First-principles data

[HISS] Co2Sb3 (10-11) surface (No. 167), thickness t = 10.5 Å: calculated bandgap energy = 0.00 eV
[DFT-LDA] MgTe (No. 225): calculated bandgap energy = 0.37 eV [lab value: MgTe (phase not stated): band gap = 3.5 eV (approximate value)]
[HSE] ordered MoSe0.5S1.5 (No. 187): calculated bandgap energy = 1.23 eV [lab value: MoSe0.5S1.5 (alloy, P63/mmc): optical gap = 1.79 eV (1 layer, photoluminescence)]
[r²SCAN+rVV10] SnSi2O5 (No. 5): calculated bandgap energy = 0.67 eV
[HSE] Pb3SnSeTe2S (Pmm2), +1.6% biaxial strain in the (001) plane: calculated bandgap energy = 0.49 eV
[r²SCAN] Pt7Al (No. 225), under 4 GPa: calculated bandgap energy = 0.00 eV
[evGW@r²SCAN] Ge2PN3 (P21): calculated bandgap energy = 1.34 eV
[HSE] Ru2HfSi (Fm-3m): calculated bandgap energy = 0.84 eV
[GGA-PBEsol] Pd2Ni (No. 139), collinear AFM, moments changing sign from one (001) plane to the next: calculated bandgap energy = 0.00 eV
[M05-2X] Tl2HSeBr (No. 11): calculated bandgap energy = 4.49 eV
[HSE] K2RbNbO4 (No. 82): calculated bandgap energy = 4.99 eV
[r²SCAN] Ba2EuPoO6 (No. 12): calculated bandgap energy = 0.00 eV
[HSE] Na2CdPaSe4 (No. 10): calculated bandgap energy = 2.10 eV
[r²SCAN] MnPd2Co (I4/mmm): calculated bandgap energy = 0.00 eV
[HSE] CoThI (No. 164): calculated bandgap energy = 0.00 eV
[rVV10] La2HFCl4 (No. 12): calculated bandgap energy = 3.82 eV